{"formula": "Na (hcp A3, P63/mmc, 2 atoms per cell, below 51 K)", "source": "lab-measured", "cell volume [Å³]": 76}
{"formula": "Bi4Te3 (pilsenite, R-3m, hexagonal axes, 21 atoms per cell)", "source": "lab-measured", "cell volume [Å³]": 719}
{"formula": "Cd3As2 (D5_9, P42/nmc, 40 atoms per cell)", "source": "lab-measured", "cell volume [Å³]": 1020}
{"formula": "RbF (Fm-3m, 8 atoms per cell, 298 K)", "source": "lab-measured", "cell volume [Å³]": 180}
{"formula": "Na3Li3Al2F12 (cryolithionite, garnet type, Ia-3d, 160 atoms per cell, X-ray powder diffraction)", "source": "lab-measured", "cell volume [Å³]": 1780}
{"formula": "Sr2NiReO6 (I4/m, 20 atoms per cell, neutron diffraction)", "source": "lab-measured", "cell volume [Å³]": 244}
{"formula": "Gd2Mo2O7 (Fd-3m, Z = 8, 300 K, neutron powder diffraction)", "source": "lab-measured", "cell volume [Å³]": 1110}
{"formula": "TbFe2B2 (ThCr2Si2 type, I4/mmm, 10 atoms per cell, 298 K)", "source": "lab-measured", "cell volume [Å³]": 119}
{"formula": "K2CuF4 (I4/mmm, 14 atoms per cell, diffraction)", "source": "lab-measured", "cell volume [Å³]": 219}
{"formula": "LiBeAs (ZrSiS type, P4/nmm, 6 atoms per cell, single crystal, X-ray diffraction)", "source": "lab-measured", "cell volume [Å³]": 87}